Laboratory data

compound & method & ordered moment [μB] \\
\hline
CoPt (P4/mmm, powder, for Pt) & experiment & 0.25 \\